Simulation summary

With r²SCAN with HSE06 band edges, we obtain for N on Ga's site in GaAl3N4 [Pm] a trap level Et − Ev (−/2−) of 3.63 eV, a trap depth Ec − Et (−/2−) of 1.30 eV, a trap level Et − Ev (2−/3−) of 4.03 eV and a trap depth Ec − Et (2−/3−) of 0.90 eV. Calculations on Cs4PuO5 [I4] with r²SCAN+rVV10 shifted to the HSE06 gap yield a n(E ⊥ c) at 589 nm of 1.93 and a refractive index n in the crystallographic c direction at λ = 589 nm of 1.85. Calculations on CuNb3O8 [P21/c, No. 14] with GGA-PBEsol yield a calculated smallest direct gap of 0.88 eV and a calculated band gap with SOC of 0.77 eV. In experiments on it, the smallest direct gap is 1.45 eV (powder, optical absorption edge) and the band gap is 1.3 eV (300 K). With r2SCAN meta-GGA, we obtain for Zr5Ge3 [P63/mcm] a near-Fermi-level density of states (DOS, window half-width ≈ 0.4 eV) of 0.495 states/eV per atom. Calculations on the cubic TiNiSn (100)/monoclinic Ga2O3 (100) heterojunction with r²SCAN+rVV10 with HSE06 band edges yield a band offset VBM(film) − VBM(substrate) of 3.54 eV and a band offset CBM(film) − CBM(substrate) of -0.03 eV. Calculations on LaNiSb [P63mc] with r2SCAN meta-GGA yield a spectral reflectance R(λ) at 450 nm of 34 %, a spectral reflectance R(λ) at 550 nm of 42 %, a spectral reflectance R(λ) at 633 nm of 46 % and a spectral reflectance R(λ) at 650 nm of 47 %. With r2SCAN meta-GGA, we obtain for Zr4Pd2In5 [P2/m] an elastic stiffness C11 of 166 GPa, an elastic stiffness C12 of 55.9 GPa, an elastic stiffness C13 of 77.3 GPa, an elastic stiffness C22 of 131 GPa, an elastic stiffness C23 of 85.3 GPa and an elastic stiffness C33 of 178 GPa. Calculations on Co2GaV [P4/mmm, No. 123] with r²SCAN with spin–orbit coupling yield an orbital moment μL of Co for spins parallel to the c axis of 0.031 μ_B, an orbital moment μL of V for spins parallel to the c axis of 0.004 μ_B and a m_orb(V) for M ∥ a of 0.007 μ_B.